First-principles data

At the DFT-r2SCAN level, Y3Ni2IrIn3 [P-62m] shows an In 5s PDOS per atom integrated over occupied states of 1.1, an indium 5s band centre (filled states only, Fermi level at zero) of -5.99 eV, an In 5p PDOS per atom integrated over occupied states of 2.3 and an indium 5p band centre (filled states only, Fermi level at zero) of -2.60 eV.

According to DFT-r2SCAN, Cu3VTe3Se [R3m] has a r.m.s. amplitude of thermal vibration of Se along the c-axis at T = 298 K of 0.100 Å and a root mean square atomic displacement (Se, ⊥ c, 298 K) of 0.106 Å.

At the r2SCAN shifted to the HSE06 gap level, K2TlLaF8 [P2/m] shows a refractive index n for 589 nm light polarised at 15° to the c axis of 1.54, a refractive index nb at 589 nm of 1.57 and a refractive index for 589 nm light polarised at an angle of 16° to the a-axis of 1.57.

According to DFT-HSE06, enargite-type copper thiophosphate has a formation energy per atom of -0.40 eV atom⁻¹.

According to DFT-r2SCAN, CaPtGeSi2 [I4mm] has a real part of the dielectric function at 633 nm of 0.75 and an imaginary part of the relative permittivity at 633 nm of 13.

At the DFT-r2SCAN level, Zr2Ni3Si5 [Ibam] (remark: metallic, and in good metals electrons carry most of the heat) shows a K/μ of 2.86, a P-wave velocity VP of 6.56 km s⁻¹, a shear-wave speed cs of 3.20 km s⁻¹, a vm of 3.60 km s⁻¹, a ΘD of 447 K and a minimum lattice thermal conductivity of 1.3 W m-1 K-1.

At the DFT-HSE06 level, BaCu2S3 [Immm] shows a calculated bandgap energy of 0.00 eV.

At the r2SCAN+U level, melilite-type Sr2MnSi2O7 shows a distance to the convex hull of 0.0 meV/atom and a calculated density of 3.87 g/cm³.

At the DFT-r2SCAN level, Sc2Ru3Zn [R-3m] shows a Sc 3d PDOS per atom integrated over occupied states of 1.8, a scandium 3d band centre (filled states only, Fermi level at zero) of -2.01 eV, a Ru 4d PDOS per atom integrated over occupied states of 7.4, a ruthenium 4d band centre (filled states only, Fermi level at zero) of -2.58 eV, a Zn 3d PDOS per atom integrated over occupied states of 9.9 and a zinc 3d band centre (filled states only, Fermi level at zero) of -7.41 eV.

According to vdW-DF-C09, D019 MoRh3 [P63/mmc] has a density of states within about 0.2 eV of the Fermi energy of 0.823 states/eV per atom.

According to DFT-HSE06, BaHfN2 [P4/nmm] has a calculated bandgap energy of 2.24 eV. When it is measured, the band gap is 2.17 eV (polycrystal, optical absorption edge).

At the rev-vdW-DF2 level, SnPt4Se10 [C2/m] (at a pressure of 3 GPa) shows an atomic volume of 20.5 Å³/atom.